Crystal, Symmetry, Case, lab value, Theory, Remark, Result
Li2CaZrS4, P2/m, -, -, DFT-r2SCAN, -, E(VB) − E(VB−1) 0.00 eV
triclinic C21H14INO2S, No. 2, -, -, r2SCAN+rVV10, -, cell volume per atom 11.2 A^3/atom
Bi2Ga4O9, Pbam, -, band gap = 2.75 eV (powder), DFT-HSE06, -, calculated band gap Eg 4.32 eV
MgZr2Zn2, Cmmm, -, -, DFT-r2SCAN, -, free-carrier plasma frequency 3.41 eV; square root of the mean-square Fermi velocity 3.46 ×10⁵ m/s; ρ·λ 15.4 ×10⁻¹⁶ Ω m²; smallest principal plasma frequency 3.02 eV; maximum plasma frequency 3.77 eV; resistivity scaling figure of merit ρλ for the best axis 13.7 ×10⁻¹⁶ Ω m²
Li2O2, P-62m, -, -, DFT-r2SCAN, -, max. polar LO freq. 686 cm-1
cubic Gd3GaN, No. 221, -, -, DFT-r2SCAN, -, real part of the dielectric constant at a wavelength of 633 nm 8.6; imaginary permittivity ε″ at 633 nm 22
monoclinic MnTiSe4, No. 10, -, -, DFT-r2SCAN, the magnetic order is undecided, net spin moment 0.51 μB per atom
Mo2GaC MAX phase, No. 194, -, -, DFT-PBEsol, -, cell volume per atom 13.0 A^3/atom
orthorhombic AgAu2Cu5, No. 65, -, -, SCAN, -, "near-Fermi-level density of states (DOS, window half-width ≈ 0.4 eV) 0.265 states/eV per atom"
monoclinic AgP3O8, No. 12, -, -, DFT-r2SCAN, -, bulk modulus under hydrostatic loading 26.3 GPa
Cu3V2O9(O2), C2/m, -, -, DFT-r2SCAN, -, slope of ln(magnetic moment) vs. ln(volume) 0.05; bulk modulus under hydrostatic loading 46.5 GPa
orthorhombic CsRbAgSb, No. 40, -, -, DFT (LDA), -, calculated Eg^dir 1.022 eV
orthorhombic NaUO2(BO3), No. 57, -, -, r2SCAN shifted to the HSE06 gap, -, refractive index at 589 nm for light polarized along a 1.84; refractive index n along [010] at λ = 589 nm 1.89; index of refraction along c at a wavelength of 589 nm 1.87
cubic NaAg3ZrTe4, No. 215, -, -, RS-DDH+SOC, -, calculated band gap Eg 2.49 eV
TiBiSb, Ima2, -, -, DFT-r2SCAN, -, optical absorption per unit volume of a small spherical particle in water between 400 and 700 nm 8.0 μm²/μm³; optical absorption per unit volume of a small spherical particle in water between 700 and 1350 nm 2.8 μm²/μm³
monoclinic Sc4ZrO, No. 15, -, -, DFT-r2SCAN, -, modulus of rigidity (G) 48.0 GPa; elastic modulus 121 GPa; Poisson ratio 0.26; density 3.99 g/cm3; bulk modulus under hydrostatic loading 84.1 GPa; universal anisotropy factor AU 0.06
Fe4CoSiB2, I4/mcm, -, -, DFT-r2SCAN, -, colour parameter L* 77; a* value -1; CIELAB b* 1
tetragonal Y4SiAs2Se, No. 119, -, -, r2SCAN+SOC, -, "near-Fermi-level density of states (DOS, window half-width ≈ 0.4 eV) 0.162 states/eV per atom"
trigonal CdCoPuO6, No. 163, -, -, r2SCAN+U, -, electron effective mass m* 14.00 m₀
Ni2ZnGe3, R-3m, -, -, DFT-r2SCAN, -, formation energy -0.17 eV per atom
cubic ZnGa2O4(100) with a tetragonal BaHfN2(001) overlayer, -, -, -, r2SCAN+rVV10 with HSE06 band edges, -, valence band lineup (film measured from the substrate) 3.37 eV; conduction band lineup (film measured from the substrate) 1.10 eV
tetragonal Ni4AuGa3, No. 123, -, -, DFT-r2SCAN, -, closest Ni–Ga contact distance 2.45 Å; closest Ni–Au contact distance 2.63 Å
tetragonal Mg30CdFeO32, No. 123, "V_O (q = 0), O-rich", -, r2SCAN+U, -, formation energy 5.72 eV
tetragonal RuCu3Al5, No. 119, -, -, PET-OMat-S (machine-learned potential), without LO-TO splitting, highest optical phonon frequency at Γ 361 cm-1